Computed values

Within r²SCAN, Pt5Cu2In in #55 is found to have a DOS(E_F) (with SOC) of 0.55 per eV per atom.
LiNbO3-type FeScO3 was studied in HSE06, where its largest magnitude of the magnetisation integrated over one Fe-centred atomic sphere equals 3.96 μB. When FeScO3 (R3c) is measured, the ordered moment is 3.71 μB (for Fe, 5 K, neutron powder diffraction).
Hg3Zn2Te5 in #119 (uniaxially strained by -2.4% along [001]) was studied in LDA, where its energy difference ΔE with respect to the unstrained lattice equals 1.640 meV/atom and its axial stress under uniaxial loading (tensile positive) equals -0.685 GPa.
Fm-3m Pt(100) on Fm-3m RbI(100) was studied in r2SCAN+rVV10 (remark: this method failed a lab check: work of separation), where its ideal work of separation equals 0.776 J/m^2.
LaRu2SiAs in #107 (ε_biax = +1% in the (001) plane) was studied in PET-MAD-S 1.6 (machine-learned potential) (remark: without LO-TO splitting), where its highest phonon wavenumber at q = 0 (without LO–TO splitting) equals 318 cm-1.
Within PBEsol, Ti2GaN in #166 is found to have a c-axis Drude plasma frequency of 3.694 eV, an orientation-averaged ρλ product of 15.93 10⁻¹⁶ Ω m², a product of resistivity and electron mean free path in the ab plane of 16.44 10⁻¹⁶ Ω m², a (ρλ)_c of 15.01 10⁻¹⁶ Ω m², an energy relative to the P63/mmc phase of 48.65 meV/atom and a Hill-averaged Poisson ratio of 0.243.
Within r²SCAN, PtGa2Al8 in #12 is found to have a number of electrons in occupied 5d states per Pt atom of 9.0, a normalized first moment of the occupied Pt 5d projected density of states about E_F of -4.75 eV, a number of electrons in occupied 4s states per Ga atom of 1.1, a normalized first moment of the occupied Ga 4s projected density of states about E_F of -6.31 eV, a number of electrons in occupied 4p states per Ga atom of 2.2 and a normalized first moment of the occupied Ga 4p projected density of states about E_F of -3.91 eV.
Au2InScSe3S in #1 was studied in PBEsol, where its heat of formation equals -0.6 eV/atom.
A neutral Ba vacancy (site 1 of 2) in Ba3Fe2BiO9 in P-3m1 (30-atom cell) was studied in PBEsol+DMFT, where its largest long-lived d-shell local moment in the paramagnetic state equals 3.375 μB and its largest instantaneous d-shell magnetic moment equals 3.588 μB.
Li2TiO3(10-1) surface in #12 was studied in r²SCAN, where its surface IP equals 6.2 eV.
HfGeS in I4/mmm was studied in r²SCAN, where its DOS(E_F) (with SOC) equals 0.26 per eV per atom.
Within PBEsol, SrRhO4 in #15 (remark: doubtful) is found to have a heat of formation of -1.4 eV/atom.
Within r2SCAN+rVV10, La8GeP3Te4 in #166 is found to have a width of the photon-energy range with hyperbolic dispersion of 0.00 eV and an average interband contribution to Im(ε) in the 800–2500 nm range of 3.4.
Within r²SCAN, Ni3Pd4Cu2 in #12 is found to have a N(E_F) of 0.76 per eV per atom.
In2GaNAs2 in #156 was studied in PBEsol, where its lowest ω_opt(Γ) (< 0 if imaginary) equals 36.19 cm-1.
Within r²SCAN, PdCuAl2 in #123 is found to have a shortest Cu–Al distance of 2.60 Å and a shortest Pd–Al distance of 2.60 Å.
Hf2TiTe6 in C2/m was studied in rVV10, where its lowest ω_opt(Γ) (< 0 if imaginary) equals 42.79 cm-1.
The (0001) surface of NiAuBi2 in P-3m1 (ending in Bi over Ni) was studied in r²SCAN, where its workfunction equals 4.2 eV.
TaSeBr in #12 was studied in r2SCAN+rVV10, where its V/N equals 23 Å³ per atom.
a MoNi3/β-Ga2O3(001) stack was studied in r2SCAN with HSE06 band edges (remark: this method failed its lab check), where its n-type Schottky barrier equals 0.79 eV and its p-type Schottky barrier equals 3.40 eV.
Within r²SCAN, ZrGa in I41/amd is found to have a stiffness coefficient c11 of 207 GPa, a stiffness coefficient c12 of 90.4 GPa, a stiffness coefficient c13 of 60.5 GPa, a stiffness coefficient c33 of 275 GPa, a stiffness coefficient c44 of 68.5 GPa and a stiffness coefficient c66 of 137 GPa.
Within r²SCAN, V2CuSn in #123 is found to have an average interband contribution to Im(ε) in the 800–2500 nm range of 18.
Within PBEsol, Ag2SiS3 in #14 is found to have a net spin moment of 0.0 μB/atom.
CsAgTe in #194 was studied in SevenNet-0 (machine-learned potential), where its polycrystalline shear modulus in the Voigt-Reuss-Hill approximation equals 8.11 GPa, its E_VRH equals 20.96 GPa, its elastic tensor component C11 equals 47.13 GPa, its elastic tensor component C12 equals 26.71 GPa, its elastic tensor component C13 equals 4.76 GPa and its elastic tensor component C33 equals 16.37 GPa.